## TiMnH in Pmma, (101) surface
r2SCAN results
surface formation energy: 1.7 J/m2

## (100)-oriented AgLa₃ surface in P4/mmm, terminated by half a plane of La, with LaAg beneath
r2SCAN results
vertical relaxation of surface lanthanum (negative towards the centre of the slab): -0.24 Å

## TiTa in P4/nmm, (100)-plane biaxial strain: -3%
SCAN results
average volume per atom: 17 Å³/atom

## Sc₂HfLa₆ in C2/m, ordered C2/m structure with 67% unlike-atom pairs
SevenNet-0 (machine-learned potential) results
arithmetic mean of the Voigt and Reuss shear moduli: 4.37 GPa
Hill Young's modulus EH: 12.54 GPa
ω_max(Γ) of the simulation cell: 116.6 cm^-1
energy relative to the ordered Immm structure: 0.571 meV per atom
ν_VRH: 0.436
speed of sound (longitudinal, polycrystalline): 2.462 km s⁻¹

## BiLaO₄ in C2/c
HSE06 results
ion-clamped dielectric constant: 4.61
refractive index n: 2.15
linear birefringence: 0.160
below-gap reflectance: 0.133
electronic part of the polarisability (αel): 11.6 Å³ per formula unit

## amorphous HfO₂-TiO₂-ZrO₂ (molar ratio 35:35:30)
r²SCAN+rVV10 results
remark: a learned potential made the glass
300 K min. thermal conductivity (Cahill-Pohl): 1.0 W/m·K
high-temperature amorphous limit of thermal conductivity (Cahill–Pohl): 1.1 W/m·K
speed of sound (longitudinal): 5.27 km s⁻¹
transverse speed of sound: 2.77 km s⁻¹

## Sn₂Y₆SbTe₃ in C2/m
r²SCAN+rVV10 results
N(EF) with SOC: 0.21 per eV per atom

## CaGe₄O₉ in C2, hydrogen interstitial defect
DD-RSH-CAM results
E(+/-) - E_VBM: 5.90 eV
E_CBM - E(+/-): 1.24 eV

## Al₂Y₆O in Fm-3m
r2SCAN results
remark: without LO-TO splitting
top zone-centre optical mode: 357 cm^-1

## BaMg3Pt in Pm-3m
r2SCAN results
bulk modulus: 45 GPa

## Ni₂CaGe₂ in I4/mmm
r2SCAN results
Ge quadrupolar coupling magnitude: 37.7 MHz
highest nuclear quadrupole resonance frequency of germanium: 6.28 MHz

## BeSiAsP in I2₁2₁2₁, p-type carriers
r²SCAN + spin-orbit coupling results
highest power factor normalised by the relaxation time at 300 K with a Seebeck coefficient of magnitude no less than 100 microvolts per K: 11 ×10¹⁰ W/(m K² s)

## CuSr₄ in Pm-3m
r2SCAN results
11 component of the elastic stiffness tensor in Voigt notation: 22.8 GPa
12 component of the elastic stiffness tensor in Voigt notation: 14.1 GPa
44 component of the elastic stiffness tensor in Voigt notation: 10.3 GPa

## monoclinic ZrO₂, aluminum-on-zirconium substitution neighboring a chlorine-on-oxygen substitution
HSE06 results
remark: the host may rearrange around Al_Zr–Cl_O(+4)
E(4+/0) - E_VBM: 0.71 eV
E_CBM - E(4+/0): 4.50 eV

## HgC₄N₂H₄Cl₂ in C2/m
r²SCAN+rVV10 results
hull distance: 259 meV per atom
cohesive energy: 4.27 eV atom⁻¹
density: 3.50 g cm⁻³
heat of formation with spin-orbit effects included: -0.182 eV atom⁻¹

## CuRbCl₃ in C2/c
r2SCAN results
average volume per atom: 26 Å³/atom
measured: CuRbCl3 (Pbcn): volume = 25.63 Å³/atom (diffraction)

## LiBaCeS3 in Cmcm
r²SCAN+rVV10 results
dNN(Li–S): 2.39 Å
dNN(Ce–S): 2.83 Å
dNN(Ba–S): 3.17 Å

## BiO₂ in P4₂/mnm
r2SCAN results
N(EF) with SOC: 0.35 per eV per atom

## PtGd₂ in Pnma
r2SCAN results
magnitude of ms(Gd) with SOC: 7.15 μB
total spin magnetic moment with spin-orbit coupling: 15.20 μB per formula unit

## Bi₃TeO₉B in P6₃
r2SCAN results
B/G: 1.88
speed of sound (longitudinal): 3.95 km s⁻¹
speed of sound (transverse waves): 2.20 km s⁻¹
average sound velocity: 2.45 km s⁻¹
Debye temp.: 302 K
κph,min: 0.80 W/m·K

## TiNaF₅ in C2/c
r2SCAN results
average net Bader charge per Na atom: 0.92 e
average net Bader charge per Ti atom: 2.55 e
average net Bader charge per F atom: -0.70 e

## K₄H₃F in I4/mmm, neutral vacancy on the potassium sublattice (next to 2 F and 4 H), relative to the pure elements, supercell of 32 atoms
r2SCAN results
formation enthalpy: 3.5 eV

## ZnGePAs in R3m
PET-OMAD-S (machine-learned potential) results
remark: without LO-TO splitting
top zone-centre optical mode: 371 cm^-1

## SrCaTc2O8 in I-4
HSE06 results
magnitude of the largest Tc magnetic moment within atomic spheres: 0.43 μB